Ba3NiO4 in R-3c by vdW-DF → largest spin moment on one atom 1.256 μB
monoclinic ordered Si$_{0.5}$Ge$_{0.125}$Sn$_{0.375}$ in P2 by GFN1-xTB (tight binding) → lowest optical phonon at the zone centre (negative if imaginary) 29.41 cm⁻¹
monoclinic KMg$_2$AlF$_8$ in C2/m by r2SCAN → electron mass (along b) 0.56 m_e, electron mass (at 2° from c) 0.59 m_e, electron mass (at 2° from the normal to the bc plane) 0.61 m_e
amorphous silicon aluminum oxynitride (Si$_{0.64}$Al$_{0.36}$O$_{0.872}$N$_{0.632}$) by r²SCAN+rVV10 (remark: a learned potential made the glass) → density 2.893 g/cm³, Young's modulus 161.935 GPa, mean coordination of the cations 4.100, mean bond length 1.747 Å, formation energy -2.155 eV/atom
AgAl(Te$_{1-x}$S$_x$)$_2$ (x = 0.375) in I$\bar{4}$2d, random substitutional alloy by HSE06 → calculated band gap with spin-orbit coupling 1.87 eV
monoclinic MgVSiO$_5$ in Cc by r²SCAN+U → energy of formation -2.84 eV/atom
L12 TaIr$_3$ by r2SCAN → spin polarisation of the current, negative for the minority spin 0.00 %, lowest plasma frequency of any direction 5.45 eV, highest plasma frequency of any direction 5.45 eV, resistivity times mean free path 13.7 10⁻¹⁶ Ω m², resistivity times mean free path, along the best axis 13.7 10⁻¹⁶ Ω m², resistivity times mean free path, along the worst axis 13.7 10⁻¹⁶ Ω m²
tetragonal CuTi$_2$Sb$_3$ in P$\bar{4}$m2, +3.6% shear deformation between [100] and [001] by HSE06 → calculated band gap 0.00 eV
cubic SrFeO$_3$ by r2SCAN → largest atomic moment 3.21 μB, magnetisation 0.82 T, size of the spin polarisation at Fermi level 13 %, lead of parallel spins over the best other order 7 meV per magnetic atom; vs experiment: ordered moment 2.96 μB (cubic perovskite, single crystal, for Fe, 2 K, single-crystal neutron diffraction), saturation moment per atom 0.7 μB (in a saturating field, 4 K, pulsed-field magnetization along [111])
orthorhombic PbLuCuSe$_2$S in Cmcm by r2SCAN → field gradient Vzz (S) -5.31 ×10²¹ V/m², field gradient's asymmetry (S) 0.66, quadrupole coupling size (S) 8.91 MHz, highest NQR line (S) 4.77 MHz
tetragonal CsRb$_2$TiF$_7$ in P4/mbm by r2SCAN → volume 18.3 Å³/atom
tetragonal Cu$_2$HfO$_4$ in I4$_1$/a by r2SCAN → calculated least direct gap 1.19 eV
tetragonal Hf$_4$Mn in I4/m, cell parameters taken from Ta$_4$Mn by HSE06 → calculated band gap 0.00 eV
C2H2O4 in Pbca by r²SCAN+rVV10 → mean electron mass 2.00 m_e
hexagonal Fe$_6$Ge$_2$B in P$\bar{6}$2m by PBEsol → current weighted mean free path at 300 K 11 nm, currents spin polarisation towards the majority 91 %
hexahydroborite (Ca[B(OH)$_4$]$_2$·2H$_2$O), p-type transport by r²SCAN + spin-orbit coupling → Seebeck coefficient at 900 K (doping 1e+18 per cm³) 836 μV/K, Seebeck coefficient at 900 K (doping 1e+19 per cm³) 637 μV/K, Seebeck coefficient at 900 K (doping 1e+20 per cm³) 439 μV/K, Seebeck coefficient at 900 K (doping 1e+21 per cm³) 243 μV/K
hexagonal Ga(IO$_3$)$_3$ in P6$_3$, point defect V$_{O}$, 6c site at fractional coordinates (0.05, 0.22, 0.89), chemical potentials from the compound's predicted decomposition products by r²SCAN with HSE06 band edges (remark: further charges may be stable) → formation energy with Fermi level in mid gap 1.17 eV
tetragonal CaPt$_3$Ga$_4$ in P4/mmm by r2SCAN → width of hyperbolic range 0.00 eV, mean interband ε2 from 800 to 2500 nm 44
ZnCo4O8 in C2/m by r²SCAN+U → largest spin moment within a sphere 1.00 μB, mean spin splitting in the top 1 eV of filled states 0.044 eV, mean spin splitting in the bottom 1 eV of empty states 0.054 eV, best other order less best altermagnet -0.2 meV per magnetic atom
orthorhombic BaGa$_2$B$_2$O$_7$ in Cmcm by HSE06 → calculated least direct gap 6.12 eV
spinel ZnSc$_2$S$_4$, point defect V$_{S}$ by HSE06 (remark: further charges may be stable) → transition level above valence band (+2/+1) 1.50 eV, transition level below conduction band (+2/+1) 0.07 eV, transition level above valence band (+1/0) 1.55 eV, transition level below conduction band (+1/0) 0.02 eV
tetragonal NbV$_2$Ir$_3$ in P4/mmm by r2SCAN → unscreened plasma energy of free electrons 6.06 eV, least unscreened plasma energy over polarisations 4.90 eV, lowest plasmon 13.01 eV, sunlight absorbed by an opaque piece 38 %, daylight through a 10 nm film 11 %, width of hyperbolic range 0.00 eV
CaCm2S4 in I-42d by r2SCAN → mean Bader basin volume (Ca) 13.0 Å³, mean Bader basin volume (Cm) 18.8 Å³, mean Bader basin volume (S) 25.7 Å³
tetragonal Mg$_2$Rh$_2$Zn in P4/mbm by HSE06 → calculated band gap 0.00 eV